We ran r2SCAN+U on trigonal WLiNaCl₆ in P3̄1c and found that its max. atomic-sphere spin moment m_s is 1.28 μ_B.

We ran r²SCAN on monoclinic Au₆PdSc in C2/m and found that its g(E_F) is 0.37 per eV per atom.

When hexagonal SnCuNi₂ in P6₃/mmc is calculated with PET-OMat-S (machine-learned potential), the compression modulus is 132 GPa.

We ran HSE06 on the Li–Al complex (Li_Ga–Al_Ga) in monoclinic gallia and found that its complex binding energy (Fermi level at the host's own trapped hole's level, positive means attraction) is 0.06 eV, its complex binding energy (Fermi level in the middle of the gap, positive means attraction) is 0.03 eV, its complex binding energy (Fermi level at the conduction band minimum, positive means attraction) is 0.03 eV and its complex binding energy (neutral defects, positive means attraction) is -0.01 eV.

When CeAsO3 in P21/m is calculated with r2SCAN+U, the compression modulus is 108 GPa.

We ran r2SCAN+rVV10 on a Ba₂ZnBi₂(011) [Ibam]/potassium sulfide (110) [Fm3̄m] stack and found that its ideal work of separation (W_sep) is 0.52 J/m2, its minimum interfacial distance is 2.36 Å and its dipole-induced potential shift at the interface is 1.41 eV.

When Ba2IF3 in P-3m1 is calculated with r²SCAN, the electron mass m* in the basal (ab) plane is 0.45 m_0 and the m_e* along c is 0.80 m_0.

When Co substituting for Ni (site 1 of 2) in FePdNi6 in P-6m2 (1 in 18) is calculated with r2SCAN+rVV10 (remark: doubtful: it includes the strain energy of another functional's geometry), the substitution energy is -0.09 eV.

When tetragonal AuAg in I4₁/amd is calculated with r²SCAN, the unscreened plasma energy of the conduction electrons is 8.26 eV, the minimum principal-axis bare plasma energy ħω_p,min is 7.94 eV, the Q_LSP (−ε′/ε″) at 633 nm is 5.9, the opaque-surface solar absorptance α_sol is 16 %, the luminous transmittance T_lum for a 10 nm thin film is 62 % and the spectral width of the indefinite-permittivity range is 0.00 eV. Experimentally, Au0.5Ag0.5 (alloy, Fm-3m) has a plasma energy of 9.02 eV (film, Drude term of a Drude plus two-critical-point model).

When triclinic Nb₄CuLi₃O₁₂ in P1 is calculated with r2SCAN + spin-orbit coupling, the valence-band spin splitting is 59 meV and the conduction-electron spin splitting is 50 meV.

When Cd2Cr3O8 in P-1 is calculated with r2SCAN+U, the net magnetic moment μ is 0.46 Bohr magnetons per atom.

When Al4PN2Sb in Pm is calculated with r²SCAN, the wavenumber of the lowest-lying optical phonon at the Brillouin zone centre (negative if imaginary) is 102.3 cm^-1.

We ran r2SCAN+U shifted to the HSE06 gap on tetragonal MoCeLi₂O₄ in I4̄m2 and found that its long-wavelength index of refraction is 2.00, its ion-clamped dielectric constant is 3.99, its refractive index at a wavelength of 589 nm is 2.05, its static electronic birefringence is 0.029, its optical birefringence at 589 nm is 0.039 and its direct optical absorption onset E_onset at 1 μm⁻¹ is 2.66 eV.

When orthorhombic RhSr₄ in Cmce is calculated with r²SCAN, the phonon energy at which the cumulative resistivity at 77 K reaches 50% of its total is 7.9 meV.

We ran r2SCAN+rVV10 on Rb2NaNpCl6 in P21/c and found that its valence-band separation E_v1 − E_v2 within the VBM spin channel is 0.00 eV.

When BiS2 in P21 is calculated with HSE06 + spin-orbit coupling, the S (undoped, 600 K) is -231 μV K⁻¹ and the S (undoped, 900 K) is -208 μV K⁻¹.

When CdP2 in Pna21 (+2% biaxial strain in the (100) plane, other dimensions held) is calculated with PBEsol, the hole eff. mass (directional harmonic avg.) is 0.568 m_0, the elastic strain energy is 7.352 meV per atom and the avg. in-plane stress (+ = tension) is 2.501 GPa.

When W2MoTe6 in P3m1 is calculated with r2SCAN+rVV10, the electron mass m* in the basal (ab) plane is 0.58 m_0 and the m_e* along c is 1.5 m_0.

We ran GW (G0W0@r2SCAN) on monoclinic BaNaBO₃ in C2/m and found that its calculated minimum direct band gap is 6.68 eV, its QP weight at the VBM is 0.79, its Z(CBM) is 0.86, its calculated band gap with SOC is 6.68 eV and its calculated E_g^dir (with SOC) is 6.68 eV.

We ran r²SCAN on Ta3Co5B2 in P4/mbm and found that its one-dimensional r.m.s. amplitude of vibration of tantalum atoms at 298 K is 0.053 Å, its one-dimensional r.m.s. amplitude of vibration of cobalt atoms at 298 K is 0.063 Å and its one-dimensional r.m.s. amplitude of vibration of boron atoms at 298 K is 0.073 Å.

We ran r²SCAN on Cu2MnCr3Se8 in R-3m (at 600 K) (remark: metallic, and in good metals electrons carry most of the heat; the lattice part leaves out scattering by electrons, so may be too high) and found that its κ_lat (a axis) is 5.0 W/m·K, its LTC along the b-axis is 5.0 W/m·K and its lattice thermal conductivity along [001] is 4.7 W/m·K.

We ran r²SCAN on hexagonal Sn₃NiY₃Ge₂ in P6̄2m and found that its main component V_zz of the EFG tensor at Sn is -13.1 ×10²¹ V/m², its asymmetry parameter η of the Sn EFG tensor is 0.44, its main component V_zz of the EFG tensor at Ge is -12.8 ×10²¹ V/m², its asymmetry parameter η of the Ge EFG tensor is 0.00, its modulus of the germanium nuclear quadrupole coupling e²Qq/h is 60.6 MHz and its maximum germanium nuclear quadrupole resonance (NQR) frequency is 10.1 MHz.

When tetragonal CdMg₃Te₄ in P4̄m2 is calculated with r2SCAN+rVV10, the elastic tensor component C11 is 61.2 GPa, the elastic tensor component C12 is 23.4 GPa, the elastic tensor component C13 is 34.3 GPa, the elastic tensor component C33 is 49.4 GPa, the elastic tensor component C44 is 18.8 GPa and the elastic tensor component C66 is 7.8 GPa.

We ran r²SCAN on cubic BiTi₃H in Pm3̄m and found that its main component V_zz of the EFG tensor at Ti is -5.19 ×10²¹ V/m², its asymmetry parameter η of the Ti EFG tensor is 0.07, its modulus of the titanium nuclear quadrupole coupling e²Qq/h is 31.0 MHz, its maximum titanium nuclear quadrupole resonance (NQR) frequency is 6.64 MHz and its main component V_zz of the EFG tensor at H is 0.00 ×10²¹ V/m².

When monoclinic La₆As₃P₂Se in C2/m is calculated with r2SCAN+rVV10, the elastic tensor component C11 is 168 GPa, the elastic tensor component C12 is 27.7 GPa, the elastic tensor component C13 is 31.6 GPa, the elastic tensor component C22 is 133 GPa, the elastic tensor component C23 is 65.8 GPa and the elastic tensor component C33 is 128 GPa.

We ran r²SCAN on orthorhombic TiPbTeO₆ in Pna2₁ and found that its density is 6.94 g/cm3, its energy above the lowest-energy combination of other phases is 20 meV per atom and its energy of cohesion is 4.89 eV/atom.

We ran r2SCAN+rVV10 on an ErAuSn(110) [F4̄3m]/lead zirconate (100) [Pbam] stack and found that its ideal work of separation (W_sep) is 1.09 J/m2, its minimum interfacial distance is 2.04 Å and its dipole-induced potential shift at the interface is 0.442 eV.

We ran rev-vdW-DF2 on monoclinic Se₂S in C2 (+2.4% biaxial strain in the (010) plane, other dimensions held) and found that its elastic strain energy is 6.519 meV per atom and its avg. in-plane stress (+ = tension) is 1.743 GPa.

We ran r²SCAN on monoclinic Y₂SrTe₄ in C2/m and found that its shear modulus G is 19 GPa and its modulus of elasticity in tension is 47 GPa.

We ran LAK on tetragonal ZnSb₂O₆ (zinc antimonate) in P4₂/mnm and found that its E_f is -1.62 eV/atom.

We ran r2SCAN+rVV10 with HSE06 band edges on R3m InSe(0001) on P-3m1 SrMg2As2(0001) and found that its valence band offset (InSe relative to SrMg₂As₂) is -1.31 eV and its conduction band offset (InSe relative to SrMg₂As₂) is -2.05 eV.

When tetragonal AuRuCa₂N in P4/mmm is calculated with r²SCAN, the luminous transmittance T_lum for a 10 nm thin film is 40 %, the spectral width of the indefinite-permittivity range is 0.00 eV and the absorptive part ε_2 of the interband dielectric function averaged from 800 to 2500 nm is 33.